Simulation summary

* HfTiO4 (space group P-4m2): HSEsol calculated band gap 3.8 eV [experimental value: HfTiO4 (orthorhombic, Pbcn): optical gap 3.42 eV (film, annealed, indirect allowed transition, XPS Hf:Ti 0.38:0.62, optical absorption)]
* Na2BiCuBr6 (space group R3): r2SCAN+rVV10 D_calc 4.49 g cm⁻³, ΔE vs. competing phases 26 meV per atom, E_coh 2.87 eV per atom
* CaAl2Ge2 (space group P-3m1, trigonal): PBEsol (remark: doubtful) Drude plasma frequency for light polarized along c 1.550 eV
* uranyl metaborate (space group Fmm2, orthorhombic): r2SCAN+rVV10 calculated band gap 2.8 eV
* BiRuO3 (space group R3c, rhombohedral), tin at the bismuth position, 1 out of 6: PBEsol ΔE_sub -0.4 eV
* Cu2CdHfTe4 (space group P-42m): HSEsol enthalpy of formation -0.4 eV per atom
* ReCoP (space group Pnma, orthorhombic): PBE total magnetic moment per atom 0.0 μB/atom
* rutile GeO2 (space group P42/mnm), started as Pnnm: rigid-ion Morse (force field) atomic volume 9 Å³ per atom [experimental value: volume 9.26 Å³/atom (diffraction)]
* LiNiSb (space group F-43m): r2SCAN solar absorptivity of a planar surface 29 %, −Re(ε)/Im(ε) at a wavelength of 555 nm 1.10, reflectivity at 555 nm 63 %, daylight transmittance at a film thickness of 10 nm 53 %, reflectance contrast between polarisations at 555 nm 0 points, E_p,mid/E_p,max of the three principal plasma energies 1
* rock-salt barium sulfide (space group Fm-3m, cubic), (001)-plane biaxial strain: +1.6%: PBE+D3(BJ) calculated E_g (direct) 2.476 eV [experimental value: unstrained BaS (NaCl structure, Fm-3m): smallest direct gap 3.94 eV (2 K, at X)]
* NiGa2Se4 (space group I4/m, tetragonal): r2SCAN+rVV10 lowest zone-centre optical mode frequency 83 1/cm, max. Gamma-point phonon frequency (incl. LO/TO splitting) 290 1/cm, Pekar factor 1/ε_∞ − 1/ε_0 0.0229
* Sr2Ca3In2N3 (space group Cmmm, orthorhombic), wavelength: 1064, thickness: 10: r2SCAN+rVV10 smallest principal plasma frequency ħω_p 0.51 eV, E_p,mid/E_p,max of the three principal plasma energies 0.77, reflectivity at 1064 nm 52 %, −Re(ε)/Im(ε) at a wavelength of 1064 nm 0.51, L* colour parameter 64, CIELAB red–green component 0.00